Calculated properties

compound, symmetry, case, theory, result, observed
Mg2Pt2SnSi, I-42d, -, DFT (r2SCAN), density 8.53 g/cm³; energy above competing phases 81 meV/atom; cohesive energy 4.46 eV/atom; states at Fermi level 0.40 per eV per atom, -
B31 rhodium germanide, -, -, DFT (r2SCAN), density 9.65 g/cm³; energy above competing phases -58 meV/atom; cohesive energy 5.22 eV/atom; states at Fermi level 0.46 per eV per atom, density 9.7 g/cm³ (orthorhombic)
AgRhS2, R-3m, -, hybrid DFT (HSE06), calculated least direct gap 2.15 eV, -
tricobalt boride, Pnma, -, DFT (r2SCAN), magnetic moment 1.06 μB/atom, "saturation moment per atom 0.84 μB (Fe3C type, bulk magnetic measurements)"
Pt9Si, Cmmm, -, DFT (r2SCAN), volume 15.7 Å³/atom, -
scandium niobate, I4_1/amd, -, DFT (r2SCAN), density 4.30 g/cm³; energy above competing phases 179 meV/atom; cohesive energy 6.82 eV/atom, -
hexagonal lithium phosphide, -, +2% (11-20) biaxial strain, DFT (r2SCAN), volume 15.3 Å³/atom, "unstrained Li3P (P63/mmc): volume 14.63 Å³/atom (167 K, diffraction)"
beta-BaZn2P2, -, -, SCAN, density of states within about 0.2 eV of the Fermi level 0.021 states/eV per atom, -